DFT results

r2SCAN run on B2 LuZn finished: average volume per atom = 20.9 Å^3/atom [experiment: volume 21.27 Å³/atom (diffraction)]
r2SCAN run on MgZnSeS (space group P3m1) finished: average longitudinal optical (LO) phonon energy = 40 meV